{"formula": "selenium disulphide", "sg": "C2", "xc": "r2SCAN+rVV10", "remark": "has imaginary modes", "largest imaginary phonon frequency [cm⁻¹]": -13, "highest phonon frequency ω_max [cm⁻¹]": 462, "highest long-wavelength LO phonon frequency ωLO [cm⁻¹]": 461}
{"formula": "Ga14InMg", "sg": "Amm2", "xc": "DFT-r2SCAN", "nearest-neighbour Ga–Ga distance [Å]": 2.66, "closest Mg–Ga contact distance [Å]": 2.86, "closest In–Ga contact distance [Å]": 2.90}
{"formula": "TiGa3(101) (I4/mmm) grown on MoO2(101) (P42/mnm), coincidence cell 2", "xc": "r2SCAN+rVV10", "separation work [J m⁻²]": 2.77, "minimum interfacial distance [Å]": 1.92}
{"formula": "RbYO2", "sg": "R-3m", "xc": "an optimally tuned hybrid (PBE-based)", "tuned short-range exact-exchange admixture [%]": 26.1, "⟨r²⟩ − ⟨r⟩² of the Wannier function used for tuning [Å²]": 1.34}
{"formula": "SnHf3C(011)", "sg": "Cmcm", "xc": "DFT-r2SCAN", "surface energy σ [J m⁻²]": 1.83}
{"formula": "Z-phase CrNbN", "case": "+0.5% strain applied along the [110] axis", "xc": "PBEsol+DMFT", "maximum long-time d-shell magnetic moment in the paramagnetic phase [μB]": 0.113, "highest instantaneous on-site magnetic moment of the d electrons [μB]": 1.914, "ratio of the quasiparticle effective mass to the band mass": 1.222}
{"formula": "CdBa2As2", "sg": "Cmc21", "xc": "Meep, on r2SCAN with the gap of HSE06", "metalens zone efficiency at 532 nm [%]": 10.1}
{"formula": "Pd7Ta", "sg": "C2/m", "xc": "EAM (force field)", "Hill-averaged shear modulus GH [GPa]": 28.28, "E_Hill [GPa]": 80.18, "Hill-averaged Poisson ratio": 0.418, "vL (polycrystal) [km s⁻¹]": 3.979, "shear sound speed (polycrystalline) [km s⁻¹]": 1.497, "θD from the mean sound velocity [K]": 204.0}
{"formula": "Fe4MoHf5", "sg": "P4/mmm", "xc": "DFT-r2SCAN", "⟨V_Bader⟩(Hf) [Å^3]": 14.2, "⟨V_Bader⟩(Mo) [Å^3]": 20.8, "⟨V_Bader⟩(Fe) [Å^3]": 17.2}
{"formula": "C2H6Zn", "sg": "P21/c", "xc": "r2SCAN+rVV10", "cell volume per atom [Å³/atom]": 9.2, "measured": "volume = 10.61 Å³/atom (150 K, diffraction)"}
{"formula": "Mo2Ga3Al4", "sg": "C2/m", "xc": "DFT-r2SCAN", "CIELAB lightness L*": 75, "colour parameter a*": 0.00, "b* coordinate in CIELAB colour space": -3, "C*": 3}
{"formula": "NiSi2/H-terminated diamond(110) Schottky junction", "xc": "r2SCAN with HSE06 band edges", "remark": "this method failed its lab check", "n-type Schottky barrier [eV]": 4.90, "p-type Schottky barrier [eV]": 0.39}
{"formula": "ordered AlSb0.125As0.875", "sg": "F-43m", "case": "300 K", "xc": "DFT-r2SCAN", "cubic anharmonic force as a percentage of the harmonic force at classical thermal displacements": 16, "% of heat-carrying phonon scattering from 4ph processes": 13}
{"formula": "Cu3CaS3", "sg": "R-3", "xc": "DFT-r2SCAN", "CIELAB lightness L*": 45, "colour parameter a*": 2, "b* coordinate in CIELAB colour space": -9, "C*": 9}
{"formula": "Tl2BaTiF8", "sg": "P2/m", "xc": "DFT-HSE06", "computed minimum vertical gap between the valence and conduction bands [eV]": 4.16, "computed fundamental gap including spin–orbit effects [eV]": 3.99, "computed lowest direct bandgap including spin-orbit interaction [eV]": 4.10}
{"formula": "Ge3SiO8", "sg": "Cmmm", "xc": "r2SCAN+rVV10", "total magnetic moment per atom [μB per atom]": 0.00}
{"formula": "AgBaTeF", "sg": "P4/nmm", "case": "fluorine antisite on the tellurium site (F_Te)", "xc": "r2SCAN+rVV10 with HSE06 band edges", "remark": "further charges may be stable", "(+/-) defect level above the top of the valence band [eV]": 0.78, "(+/-) defect level below the bottom of the conduction band [eV]": 1.74, "(-/2-) defect level above the top of the valence band [eV]": 2.50, "(-/2-) defect level below the bottom of the conduction band [eV]": 0.02}
{"formula": "Ni2Zr2Sc", "sg": "C2/m", "xc": "DFT-r2SCAN", "plasma frequency [eV]": 2.45, "root mean square (RMS) electron velocity on the Fermi surface [×10⁵ m/s]": 2.45, "resistivity–mean free path product (ρλ) [×10⁻¹⁶ Ω m²]": 21.5, "ωp,min [eV]": 1.88, "maximum plasma frequency [eV]": 3.25, "ρλ along the most favorable axis [×10⁻¹⁶ Ω m²]": 12.7}
{"formula": "Pd5TiSe", "sg": "P4/mmm", "xc": "DFT-r2SCAN", "cell volume per atom [Å³/atom]": 16.2}
{"formula": "CoYSrO4", "sg": "I4mm", "xc": "r2SCAN+U", "remark": "has imaginary modes", "largest imaginary phonon frequency [cm⁻¹]": -83, "highest phonon frequency ω_max [cm⁻¹]": 808, "highest long-wavelength LO phonon frequency ωLO [cm⁻¹]": 762}
{"formula": "Al2MnNb", "sg": "P4/mmm", "xc": "DFT-r2SCAN", "magnetic moment at the Nb site [μB]": 0.06, "magnetic moment at the Mn site [μB]": 3.17, "magnetic moment at the Al site [μB]": -0.07}
{"formula": "benitoite-type BaSi4O9", "xc": "DFT-r2SCAN", "ρ_calc [g/cm³]": 3.80, "energy relative to the most stable decomposition products [meV atom⁻¹]": 9, "atomization energy per atom [eV/atom]": 6.41}
{"formula": "MgSrGe", "sg": "P4/nmm", "case": "300 K", "xc": "DFT-r2SCAN", "frequency at 50% cumulative lattice thermal conductivity [cm⁻¹]": 74, "frequency at 90% cumulative lattice thermal conductivity [cm⁻¹]": 130}
{"formula": "Si3N4(11-20) (P63/m)/CdGeAs2(101) (I-42d) interface", "xc": "r2SCAN+rVV10 with HSE06 band edges", "VBO (Si3N4 relative to CdGeAs2) [eV]": -0.694, "CBO (Si3N4 relative to CdGeAs2) [eV]": 4.64}
{"formula": "Sn2CuCoSc2", "sg": "P3m1", "xc": "r2SCAN+rVV10", "ρ_calc [g/cm³]": 6.69, "energy relative to the most stable decomposition products [meV atom⁻¹]": 43, "atomization energy per atom [eV/atom]": 4.60, "N(EF) [per eV per atom]": 0.49}
{"formula": "MoAl6Cd4O16", "sg": "I-43m", "xc": "DFT-r2SCAN", "remark": "signs depend on the cell's orientation", "linear EO (Pockels) coefficient r41 [pm/V]": -0.08}
{"formula": "Ga2Mo3VC2", "sg": "P3m1", "xc": "DFT-r2SCAN", "(ρλ)_max (worst transport axis) [×10⁻¹⁶ Ω m²]": 39.1, "spin polarisation of the current [%]": 6}
{"formula": "CaF2(111) (Fm-3m)/SbI3(0001) (R-3) interface", "xc": "r2SCAN+rVV10 with HSE06 band edges", "VBO (CaF2 relative to SbI3) [eV]": -3.57, "CBO (CaF2 relative to SbI3) [eV]": 3.73}
{"formula": "Pb3V2O8", "sg": "P21/c", "xc": "r2SCAN shifted to the HSE06 gap", "refractive index extrapolated to infinite wavelength": 2.23, "high-frequency dielectric constant ε∞": 4.98, "real refractive index (589 nm)": 2.31, "long-wavelength Δn": 0.090, "birefringence at 589 nm": 0.108, "Abbe number (νd)": 20}
{"formula": "ordered Mg0.8Zn0.2O", "sg": "C2/m", "case": "samarium-for-zinc substitution (Sm_Zn), defect formation energy minimized over growth conditions", "xc": "r2SCAN with HSE06 band edges", "remark": "further charges may be stable", "formation energy E_f of the defect with charge +1 for a Fermi level at the top of the valence band [eV]": -0.84}
{"formula": "RuBa2H6(331)", "sg": "Fm-3m", "case": "outermost layer 2 H, subsurface BaH", "xc": "DFT-r2SCAN", "outward displacement of the outermost H atoms relative to the slab centre [Å]": -0.17}
{"formula": "Ti5Si3", "sg": "P63/mcm", "xc": "PET-MAD (a learned potential that was trained on r2SCAN), at its own relaxed structure and not DFT's", "E_form [eV/atom]": -0.81, "measured": "formation enthalpy = -580 kJ/mol (298 K)"}